Crystal, Symmetry, Case, Method, Remark, me* [mₑ], observed
beta-magnesium molybdate, #12, -, DFT (r2SCAN), -, 4.70, -
LiTlMnCl6, #149, -, r2SCAN+U+rVV10, -, 0.44, -
Ba2LaTaO6, #148, -, hybrid DFT (HSE06), -, 0.76, -
BaDy2S4, #62, -, r2SCAN+rVV10, -, 0.50, -
Cs4KNaSb2, P-6m2, -, r2SCAN+rVV10, -, 0.21, -
AgBiP2Se6, #148, -, r2SCAN+rVV10, -, 0.36, -
Rb2Sc2PaSe6, #12, -, r2SCAN+rVV10, -, 1.50, -
Ca2HfTiO6, #87, at 3 GPa, DFT-PBEsol, doubtful, 1.04, -
molybdenum(IV) selenide, #187, at 1 GPa, DFT (LDA), -, 0.61, "MoSe2 (1H monolayer, P63/mmc): electron mass 0.8 m_e (monolayer, temperature dependence of Shubnikov-de Haas oscillation amplitude)"
Sn2GeSiO8, #82, -, DFT (r2SCAN), -, 0.25, -
Ba3Gd4O9, R32, -, DFT (r2SCAN), -, 0.76, -
LiAgBi2Se4, #10, -, DFT-PBEsol, doubtful: the gap is so narrow that the bands may be inverted, 0.15, -
KTaN2, #122, -, DFT (r2SCAN), doubtful, 0.63, -
Na4Be4As3P, I4mm, -, r2SCAN+D3(BJ)-ATM, doubtful, 0.48, -
La2TaNbO8, #5, -1.6% biaxial strain in the (100) plane, SCAN, doubtful, 3.17, -
Tl2SnPbBr6, #146, -, DFT (r2SCAN), -, 0.64, -
PbTaNO2, #99, -, HISS+SOC, -, 0.38, -
PS2, C2, -, r2SCAN+rVV10, -, 0.84, -
Rb3NaNp3S8, #166, -, r2SCAN+rVV10, -, 6.10, -
C11H15CuCl2N2O2, #1, at 4 GPa, DFT (LDA), doubtful, 3.10, -
NaInSeTe, #160, -, SG4, -, 0.12, -
C8H14INO2Si, #4, -, r2SCAN+rVV10, -, 17.00, -
CdBi2O4, C2/m, -, HISS, doubtful, 0.80, -
RbRe2O2F9, P2/c, -, r2SCAN+rVV10, -, 33.00, -